DFT results

[DFT-r2SCAN] Y5RuCu4 in P4/mmm: shear modulus = 38.8 GPa, Young's modulus = 101 GPa, Poisson's ratio = 0.29, ρ_calc = 6.46 g/cm³, hydrostatic bulk modulus = 81.2 GPa, A^U = 0.05
[DFT-r2SCAN] tetragonal NiRuRh2 in P4/mmm: shear modulus = 156 GPa, Young's modulus = 392 GPa, Poisson's ratio = 0.26, ρ_calc = 11.7 g/cm³, hydrostatic bulk modulus = 268 GPa, A^U = 0.31
[DFT-r2SCAN] tetragonal Sc2Hf2Ag in I4/mmm: shear modulus = 45.4 GPa, Young's modulus = 115 GPa, Poisson's ratio = 0.27, ρ_calc = 8.43 g/cm³, hydrostatic bulk modulus = 82.5 GPa, A^U = 0.57
[DFT-r2SCAN] TlCuHfS3 in Cmcm: shear modulus = 28.2 GPa, Young's modulus = 70.7 GPa, Poisson's ratio = 0.25, ρ_calc = 7.00 g/cm³, hydrostatic bulk modulus = 44.4 GPa, A^U = 1.7
[DFT-r2SCAN] tetragonal LiSiBO4 in I-4: shear modulus = 76.8 GPa, Young's modulus = 184 GPa, Poisson's ratio = 0.20, ρ_calc = 2.77 g/cm³, hydrostatic bulk modulus = 102 GPa, A^U = 0.40
[DFT-r2SCAN] rhombohedral YScS2 in R-3m: shear modulus = 52.7 GPa, Young's modulus = 135 GPa, Poisson's ratio = 0.28, ρ_calc = 4.24 g/cm³, hydrostatic bulk modulus = 102 GPa, A^U = 2.0
[r2SCAN+U] tetragonal MgFeCrO4 in P4122: shear modulus = 86.4 GPa, Young's modulus = 225 GPa, Poisson's ratio = 0.30, ρ_calc = 4.51 g/cm³, hydrostatic bulk modulus = 192 GPa, A^U = 0.19
[DFT-r2SCAN] Ca8InGa2 in C2/m: shear modulus = 18.1 GPa, Young's modulus = 44.5 GPa, Poisson's ratio = 0.23, ρ_calc = 2.73 g/cm³, hydrostatic bulk modulus = 26.9 GPa, A^U = 0.80
[DFT-r2SCAN] orthorhombic lead dioxide in Pnma: shear modulus = 41.1 GPa, Young's modulus = 110 GPa, Poisson's ratio = 0.34, ρ_calc = 9.93 g/cm³, hydrostatic bulk modulus = 111 GPa, A^U = 1.8; vs experiment: bulk modulus = 225 GPa (PbCl2 type); PbO2 (tetragonal, P42/mnm): density = 9375 kg/m³ (293 K)
[DFT-r2SCAN] tetragonal Sr2Pd3AlGe4 in P-4m2: shear modulus = 30.9 GPa, Young's modulus = 83.1 GPa, Poisson's ratio = 0.34, ρ_calc = 6.77 g/cm³, hydrostatic bulk modulus = 87.6 GPa, A^U = 0.17
[DFT-r2SCAN] RbK2SmV2O8 in P-3m1: shear modulus = 27 GPa, Young's modulus = 68 GPa
[DFT-r2SCAN] triclinic BaRuF6 in P-1: shear modulus = 22.5 GPa, Young's modulus = 57.3 GPa, Poisson's ratio = 0.27, ρ_calc = 5.14 g/cm³, hydrostatic bulk modulus = 41.8 GPa, A^U = 0.66
[DFT-r2SCAN] rhombohedral Gd2Fe17 in R-3m: shear modulus = 73.1 GPa, Young's modulus = 186 GPa, Poisson's ratio = 0.27, ρ_calc = 7.98 g/cm³, hydrostatic bulk modulus = 135 GPa, A^U = 0.02; vs experiment: density = 8.024 g/cm³ (Th2Zn17 type, X-ray density)
[DFT-r2SCAN] cubic CaMg in Pm-3m: shear modulus = 15.7 GPa, Young's modulus = 39.4 GPa, Poisson's ratio = 0.25, ρ_calc = 1.71 g/cm³, hydrostatic bulk modulus = 26.6 GPa, A^U = 3.5
[DFT-r2SCAN] orthorhombic dichromium nitride in Pbcn: shear modulus = 127 GPa, Young's modulus = 300 GPa, Poisson's ratio = 0.18, ρ_calc = 6.26 g/cm³, hydrostatic bulk modulus = 157 GPa, A^U = 0.29; vs experiment: Cr2N (P-31m): density = 6.51 g/cm³ (X-ray density), bulk modulus = 275 GPa (powder, synchrotron X-ray diffraction in a diamond anvil cell); Cr2N (hexagonal, P-31m): Young's modulus = 313.8 GPa
[DFT-r2SCAN] V7Pt in I4/mmm: shear modulus = 79.5 GPa, Young's modulus = 213 GPa, Poisson's ratio = 0.34, ρ_calc = 8.59 g/cm³, hydrostatic bulk modulus = 218 GPa, A^U = 0.34